First-principles data

Formula	Symmetry	Case	Theory	Remark	Result	measured
SnPO4	P2_1/c	-	DFT-r2SCAN	-	electron DOS mass mde 2.8 m_0; effective conduction band density of states (300 K) 1.2e+20 cm⁻³; energy difference between the first and second conduction bands 0.00 eV; hole eff. mass 6.6 m_0; density-of-states mass md* for holes 6.2 m_0; effective density of states in the valence band at 300 K 3.9e+20 cm⁻³	-
SrTiGeO5	P2_1/c	T/K = 300	DFT-r2SCAN	-	median phonon mean free path for heat conduction 16 nm; v_median of heat-carrying phonons 2.9 km/s; median relaxation time of heat-carrying phonons 4.6 ps	-
orthorhombic calcium silicon nitride	-	-	optB88-vdW	-	formation energy from the elements -1.42 eV/atom	-
Ca2PtZn6(10-11)	P-3m1	Ca termination above Zn	DFT-r2SCAN	-	surface energy σ 1.02 J m-2	-
beta-Ga2O3	C2/m	Be on Ga's site next to Li on Ga's site	DFT-r2SCAN	the host may rearrange around Be_Ga–Li_Ga(+2)	E_bind (Be_{Ga} (q = +1) + Li_{Ga} (q = +1) → (Be_{Ga}–Li_{Ga}) (q = +2), positive if bound) 0.07 eV	-
CrPd2Au6	C2/m	-	DFT-r2SCAN	-	mean net atomic charge of Cr from Bader analysis 1.04 e; mean net atomic charge of Pd from Bader analysis -0.06 e; mean net atomic charge of Au from Bader analysis -0.15 e	-
Lu2Sc4SiS5(10-1)	Cm	-	DFT-r2SCAN	-	surface energy σ 0.73 J m-2	-
Cs4Tl4Te4SeS	P-1	-0.75% biaxial strain in the (001) plane	PET-OMat-S+D3(BJ) (machine-learned potential)	-	cell volume per atom 42.1 Å3/atom	-
LiVOsGe	F-43m	-	DFT-PBEsol	-	Voigt–Reuss–Hill shear modulus 85.77 GPa; Young's modulus E in the Hill approximation 224.8 GPa; C11 262.9 GPa; C12 165.6 GPa; C44 125.3 GPa; VRH Poisson's ratio 0.311	-
CuIn2GeO6	P1	-	DFT-r2SCAN	-	C45 -2.9 GPa; C46 1.5 GPa; C56 -11.3 GPa	-
K6NbTlAs4	Pnma	-	r²SCAN+rVV10	-	Vzz(Nb) -0.95 ×10²¹ V/m²; asymmetry parameter of the electric field gradient at Nb 0.66; absolute value of the nuclear quadrupole coupling constant of niobium 7.34 MHz; highest zero-field quadrupole resonance frequency of the Nb nuclei 1.18 MHz; Vzz(Tl) 32.7 ×10²¹ V/m²; asymmetry parameter of the electric field gradient at Tl 0.33	-
CaAgScF6	P4_2nm	hole transport	r²SCAN with spin–orbit coupling	The holes are so heavy that they may hop rather than move in bands, which the calculation assumes	maximum PF/τ at 300 K 16 ×10¹⁰ W/(m K² s); maximum PF/τ at 600 K 12 ×10¹⁰ W/(m K² s); maximum PF/τ at 900 K 9.2 ×10¹⁰ W/(m K² s)	-
NaNpO2(CO3)	Pmn2_1	-	DFT-r2SCAN	-	E_hull 0.0 meV per atom; cohesive energy Ec 5.87 eV/atom; ρ 5.14 g/cm^3; E_form (SOC) -2.466 eV/atom	formation enthalpy = -1886 kJ/mol (298.15 K, solution calorimetry in 1.00 M HCl)
Zr3Ti3SiAs2	P-62m	-	DFT-r2SCAN	-	imaginary part of the interband dielectric function at 3 eV 10; imaginary part of the interband dielectric function at 5 eV 10	-
silicon(IV) selenide	P2_1/c	T/K = 300	r²SCAN+rVV10	-	median speed of the phonons responsible for heat conduction along the easiest heat-flow direction 1.2 km/s; median τ of heat-carrying phonons along the κ_max direction 12 ps	-
IrCu7Zn3	Cm	-	DFT-r2SCAN	-	N(EF) with SOC 0.33 per eV per atom; cohesive energy with SOC 3.47 eV/atom	-
Fe4Rh3Ir9	P-42m	(101) surface	DFT-r2SCAN	-	surface energy σ 2.31 J m-2	-
lithium indium ditelluride	I-42d	-	r²SCAN with independent particles and HSE06's gap, at 589 nm	-	refractive-index anisotropy Δn at 589 nm (when below the direct energy gap) 0.004; n at 589 nm (for ħω < direct Eg) 2.87	-
Fe2OF2	C2/c	-	r²SCAN+U	-	electron occupation of the 3d subshell per iron atom 6.2; mean energy of the filled iron 3d states measured from the valence band edge -3.40 eV; electron occupation of the 2p subshell per oxygen atom 5.3; mean energy of the filled oxygen 2p states measured from the valence band edge -3.82 eV; electron occupation of the 2p subshell per fluorine atom 5.7; mean energy of the filled fluorine 2p states measured from the valence band edge -5.87 eV	-
Ba2CuSi3	Fmmm	-	DFT-r2SCAN	-	cell volume per atom 25.3 Å3/atom	-
Ag6Mo2O7ClF3	P3m1	-	r²SCAN shifted to the HSE06 gap	-	n(E ⊥ c) at 589 nm 2.25; refractive index at 589 nm for light polarized along c 2.18	-
skutterudite CeFe4P12	-	n-type carriers	r²SCAN with spin–orbit coupling	The undoped crystal's own electrons and holes change the coefficient by 10 μV/K or more up to 10¹⁸ per cm³ at 300 K, up to 10²⁰ at 600 K and up to 10²¹ at 900 K, and the second set's often at heavier doping and lower temperature too. Those values, of which some even have their sign reversed, hang on the gap, and on giving electrons and holes the same relaxation time. r2SCAN usually makes a gap too narrow; The electrons are so heavy that they may hop rather than move in bands, which the calculation assumes	Seebeck coefficient at 600 K and a carrier concentration of 1e+18 cm⁻³ 431 μV/K; Seebeck coefficient at 600 K and a carrier concentration of 1e+19 cm⁻³ 452 μV/K; Seebeck coefficient at 600 K and a carrier concentration of 1e+20 cm⁻³ -91 μV/K; Seebeck coefficient at 600 K and a carrier concentration of 1e+21 cm⁻³ -257 μV/K	-
AgInS2(101) [I-42d] on top of AgAlSe2(101) [I-42d]	-	-	r²SCAN+rVV10 with HSE06 band edges	not checked against measurements	valence band offset of the film with respect to the substrate -0.05 eV; conduction band offset of the film with respect to the substrate -0.91 eV	-
diopside (calcium magnesium disilicate)	C2/c	-	DFT-r2SCAN	-	lattice thermal conductivity along the a axis at 300 K from the Boltzmann transport equation with r2SCAN 6.82 W/(m K); r2SCAN lattice thermal conductivity κL in the b direction at 300 K from the phonon Boltzmann equation 5.95 W/(m K); c-axis lattice thermal conductivity at 300 K from the Boltzmann transport equation with r2SCAN 10.27 W/(m K); thermal-conductivity-weighted median phonon mean free path at 300 K from r2SCAN BTE calculations 22.6 nm; isotope-pure κph at T = 300 K, averaged over directions (BTE, r2SCAN) 7.82 W/(m K); four-phonon scattering fraction for heat-carrying modes at 300 K from the Boltzmann transport equation with r2SCAN 8.2 %	thermal conductivity = 5.02 W/(m K) (diopside)